First-principles data

Calculations on Cu4Zr2Li (R-3m) with r2SCAN yield a magnetic moment of 0.00 μB/atom.
Calculations on FeNaS2 (Pna2_1) with r2SCAN yield a calculated minimum direct band gap of 1.30 eV.
With MACE-MPA-0 (machine-learned potential), we obtain for RuBiO3 (R3m) an elastic stiffness coefficient c44 of 45.19 GPa.
Calculations on ε-VO5P (Cc) with at 0 K, r²SCAN yield a largest component of the clamped Pockels tensor of 10.64 pm/V, a n³r^S in the optimum orientation of 88.9 pm/V and a highest ratio of constant-strain n³r to relative permittivity along the field of 7.68 pm/V.
With r²SCAN, from the optical spectrum, we obtain for Ba3Ge5 (Cmcm) a conduction-electron plasma energy of 2.19 eV.
With r2SCAN, we obtain for NbCaBaNaO5 (P4/nmm) a mass per unit volume of 4.77 g/cc and a cohesive energy E_c of 5.77 eV per atom.
With r2SCAN, we obtain for VNbP (Pnma) a shear modulus of 119.7 GPa and an elastic modulus of 305 GPa.
With a learned potential, Reuss's bound at 300 K, on a structure that the potential relaxed and DFT didn't, we obtain for Zn3Cd14Y2 (R-3m) a K_R (300 K, MLIP) of 66.7 GPa.
With r2SCAN, we obtain for MoN2 (P6_3/mmc) a mass per unit volume of 7.27 g/cc and a cohesive energy E_c of 5.48 eV per atom.
With PET-OMAD-S (machine-learned potential), we obtain for Zn2SSe (P-4m2) (+3% biaxial strain in the (001) plane) a strain energy per atom of 9.396 meV/atom and an average in-plane normal stress (+ tensile, − compressive) of 2.335 GPa.
Calculations on double perovskite MgPb2TeO6 (R-3) with r²SCAN with spin-orbit coupling yield a r2SCAN spin splitting at the valence band maximum of 0.000 meV, a r2SCAN Rashba coefficient α_R at the valence band maximum of 0.00 eV Å, a CBM spin splitting (r2SCAN) of 0.000 meV, a Rashba parameter at the conduction band minimum (r2SCAN) of 0.00 eV Å and a valley splitting Δ_v of the valence band edge at the r²SCAN level of 0.000 meV.
Calculations on KBO2 (Cmc2_1) with HSE06 yield a magnetic moment of 0.00 μB/atom.
In experiments on SrCl2 (Fm-3m), the density is 3.05 g/cm³ (288 to 298 K) and the cohesive energy is 4.23 eV per atom (heats of formation). Calculations on SrCl2 (P4/nmm) with r²SCAN+rVV10 yield a mass per unit volume of 3.34 g/cc, a signed distance to the hull of all other phases (positive above) of 68 meV/atom and a cohesive energy E_c of 4.39 eV per atom.
With r2SCAN, we obtain for LiB3F10 (P1) a mass per unit volume of 2.27 g/cc and a cohesive energy E_c of 5.14 eV per atom.
Experimentally, LaI3 (Cmcm) has a density of 5.63 g/cm³. Calculations on LaI3 (Fm-3m) with r2SCAN yield a mass per unit volume of 6.176 g/cc, an average nearest-neighbor distance of 3.567 Å, a cell parameter a of 8.237 Å and a ⟨d⟩ from the I site to its 8 NNs of 3.567 Å.
With r2SCAN, we obtain for KCa(CO3)F (P-6m2) a ΔH_f of -2.62 eV per atom.
With r2SCAN, we obtain for SnMgSb2 (P-4m2) a ΔH_f of -0.20 eV per atom.
As measured, SrF2 (Fm-3m) has a volume of 15.54 Å³/atom (diffraction). Calculations on fluorite-type SrF2 with PET-OMat-S (machine-learned potential) yield a cell volume per atom of 16.8 Å^3/atom.
Calculations on Os2Lu (Fd-3m) with PBE yield a mass per unit volume of 17.45 g/cc, a signed distance to the hull of all other phases (positive above) of 58 meV/atom, a cohesive energy E_c of 7.29 eV per atom and a D(E_F) of 1.14 per eV per atom.
Calculations on NiCeC2 (Amm2) with r2SCAN yield a largest local moment of 0.76 μ_B and a magnitude of the spin polarization at the Fermi level of 0.0 %.
In experiments on TiO2 (P21/c), the volume is 8.68 Å³/atom (diffraction). Calculations on baddeleyite-type TiO2 (P21/c) with r2SCAN yield a cell volume per atom of 9.7 Å^3/atom.
With r2SCAN, we obtain for Pb3Ti5O (P6_3/mcm) a mass per unit volume of 9.22 g/cc, a signed distance to the hull of all other phases (positive above) of 86 meV/atom, a cohesive energy E_c of 4.52 eV per atom and a D(E_F) of 0.67 per eV per atom.
Measurements on PdBe (Pm-3m) find a volume of 11.13 Å³/atom (diffraction). With LDA, we obtain for B2 PdBe a cell volume per atom of 10.7 Å^3/atom.
With r²SCAN+rVV10, for the best-conducting or the mean polarisation, we obtain for LuHBr (P4/nmm) a photon energy for an interband contribution of 1 to the imaginary permittivity (light polarized along the best-conducting direction or polarization-averaged) of 1.13 eV and a ħω_p of the lowest plasmon (most conductive polarisation or polarisation average) of 1.05 eV.
Calculations on Heusler Pd2LiGe with PBEsol yield a lowest ω_opt(Γ) (< 0 if imaginary) of 130.1 1/cm.
When USbAs (P4/nmm) is measured, the density is 9.9 g/cm³ (Cu2Sb type, X-ray density, X-ray diffraction). Calculations on USbAs (P4/nmm) with r2SCAN yield a mass per unit volume of 9.68 g/cc, a signed distance to the hull of all other phases (positive above) of 23 meV/atom, a cohesive energy E_c of 4.40 eV per atom and a D(E_F) of 0.29 per eV per atom.
With PBEsol, we obtain for rock-salt YAs (Fm-3m) (-1.5% biaxial strain in the (001) plane) an electronic density of states near the Fermi level (within about 0.2 eV) of 0.117 states/eV per atom, a polarization-averaged intraband plasma energy of 2.653 eV, a Drude ħω_p (c-axis component) of 2.612 eV, a (ρλ)_avg over directions of 52.48 10⁻¹⁶ Ω m², a ρλ figure of merit for basal-plane transport of 51.54 10⁻¹⁶ Ω m² and a ρ × λ parallel to the c axis of 54.47 10⁻¹⁶ Ω m².
With r2SCAN, we obtain for PdPb2NaF11 (Cm) a magnetic moment of 0.00 μB/atom.
In the lab, Ta (Im-3m) shows a resistivity of 12.4 μΩ cm (bcc, 291 K). Calculations on Ta (Im-3m) with r2SCAN yield a bulk resistivity at room temperature of 14.3 micro-ohm cm.
With r2SCAN, we obtain for CsIBr2 (R-3m) a magnetic moment of 0.00 μB/atom.
With PET-OMAD-S (machine-learned potential), we obtain for D022 Al3Ta (under biaxial strain of -2.4% in the (110) plane) a lowest ω_opt(Γ) (< 0 if imaginary) of 178.2 1/cm.
With r2SCAN, we obtain for LaBeN2 (C2/m) a mass per unit volume of 5.57 g/cc.